Q: What does r²SCAN+rVV10 give for Cu₂Se₅Te₂ (No. 12) (remark: has imaginary modes)?
A: The most imaginary phonon frequency is -52 cm-1.

Task: estimate the PBEsol+SOC result for TaMo4CN4 (P3m1).
Answer: density of states within about 0.2 eV of the Fermi level 0.398 states/eV per atom

Task: estimate the r²SCAN + spin-orbit coupling result for electrons as charge carriers in BaGaNbO₅ (No. 15).
Answer: Seebeck coefficient at 600 K (doping 1e+18 per cm³) -702 μV/K, Seebeck coefficient at 600 K (doping 1e+19 per cm³) -504 μV/K, Seebeck coefficient at 600 K (doping 1e+20 per cm³) -312 μV/K and Seebeck coefficient at 600 K (doping 1e+21 per cm³) -141 μV/K

Q: What does hybrid DFT (HSE06) give for K2CdPdF6 (Fm-3m)?
A: The computed least direct gap is 3.47 eV.

Q: What does DFT (r2SCAN) give for NbPd₂ScSn₂ (No. 31)?
A: The rms displacement along one axis at 298 K (Sc) is 0.076 Å, the rms displacement along one axis at 298 K (Nb) is 0.066 Å, the rms displacement along one axis at 298 K (Pd) is 0.071 Å and the rms displacement along one axis at 298 K (Sn) is 0.072 Å.

Task: estimate the r²SCAN+U result for Cd₂F₉NiRb₃ (No. 164).
Answer: mean Bader charge (Rb) 0.91 e, mean Bader charge (Cd) 1.49 e, mean Bader charge (Ni) 1.50 e and mean Bader charge (F) -0.80 e

Task: estimate the r²SCAN+U result for NpO₁₂Tl₂U₃ (No. 166).
Answer: electrons per atom (filled shells, Tl 6s) 1.9, band centre from the valence band top (filled shells, Tl 6s) -3.82 eV, electrons per atom (filled shells, Tl 6p) 0.4, band centre from the valence band top (filled shells, Tl 6p) -3.02 eV, electrons per atom (filled shells, U 6d) 1.7 and band centre from the valence band top (filled shells, U 6d) -4.03 eV

Q: What does DFT (PBEsol) give for Pd₄Sn (No. 10)?
A: The volume is 17.0 Å³/atom.

Q: What does DFT (PBEsol) give for CdCu₂GeS₃Se (No. 8)?
A: The volume is 20.1 Å³/atom.

Q: What does r²SCAN+U give for Li2Ni3GaO8 (C2/m)?
A: The net moment is 0.07 μB/atom.

Task: estimate the r²SCAN+rVV10 result for Cl₉Eu₄ (No. 15).
Answer: computed whole band gap of the insulating spin 5.92 eV

Task: estimate the hybrid DFT (HSE06) result for CO2 (C2).
Answer: computed band gap 7.30 eV

Q: What does DFT (r2SCAN) give for defect spinel O₈Ti₃Zn₂?
A: The isochoric specific heat at 298 K is 0.600 J/(g K).

Task: estimate the r²SCAN+U+rVV10 result for Al₂Br₈V (No. 12).
Answer: largest spin moment within a sphere 2.59 μB

Task: estimate the PBEsol+DMFT result for the (001) surface of Br₄Cl₂K₂Nb (No. 12) (11.8 Å film).
Answer: computed band gap 0.00 eV

Task: estimate the r²SCAN shifted to the HSE06 gap + spin-orbit coupling result for K₂O₁₂ThW₃ (No. 166).
Answer: refractive index at long wavelengths 2.07, electronic permittivity 4.28, refractive index at 589 nm 2.16, birefringence at long wavelengths 0.035, birefringence at 589 nm 0.033 and Abbe number 16

Task: estimate the DFT (r2SCAN) result for Ta2GeC (P63/mmc).
Answer: mean Bader charge (Ta) 1.50 e, mean Bader charge (Ge) -1.00 e and mean Bader charge (C) -2.00 e

Task: estimate the r²SCAN+rVV10 with HSE06 band edges result for S_{O} in C₁₆H₁₂K₂O₆ (No. 14) (site 4e at 0.42 0.24 0.42, in equilibrium with the phases into which the crystal would decompose) (remark: Its formation energy is below zero at every Fermi level, so either the crystal takes up this defect in bulk, or a competing phase that would limit it isn't listed).
Answer: formation energy with Fermi level in mid gap -0.30 eV

Q: What does HSE06+D3 give for disilver tungstate (Ag₂WO₄) (No. 34) (remark: without LO-TO splitting)?
A: The top optical phonon is 933 cm-1.
Measurements on Ag2WO4 (Fd-3m) find a highest zone-centre phonon of 912 cm⁻¹ (powder, micro-Raman).

Q: What does DFT (r2SCAN) give for LiPdZr (No. 129)?
A: The mean Bader basin volume (Li) is 3.8 Å³, the mean Bader basin volume (Zr) is 17.3 Å³ and the mean Bader basin volume (Pd) is 31.0 Å³.

Task: estimate the r²SCAN + spin-orbit coupling result for hole carriers in HfO₆Sr₄ (No. 167) (remark: The holes are so heavy that they may hop rather than move in bands, which the calculation assumes).
Answer: Seebeck coefficient at 300 K (doping 1e+18 per cm³) 715 μV/K, Seebeck coefficient at 300 K (doping 1e+19 per cm³) 518 μV/K, Seebeck coefficient at 300 K (doping 1e+20 per cm³) 326 μV/K and Seebeck coefficient at 300 K (doping 1e+21 per cm³) 160 μV/K

Q: What does r²SCAN+rVV10 give for ytterbium oxide bromide (YbOBr) (No. 129)?
A: The nearest neighbours (Yb–O) is 2.19 Å and the nearest neighbours (Yb–Br) is 3.11 Å.

Q: What does r²SCAN+rVV10 give for disodium tetrahydrogen orthotellurate (Na₂H₄TeO₆) (No. 15)?
A: The mean electron mass is 0.54 m_e.

Q: What does DFT (r2SCAN) give for Mg₅Zn (No. 8)?
A: The electrons per atom (filled shells, Zn 3d) is 10 and the band centre from the Fermi level (filled shells, Zn 3d) is -7.52 eV.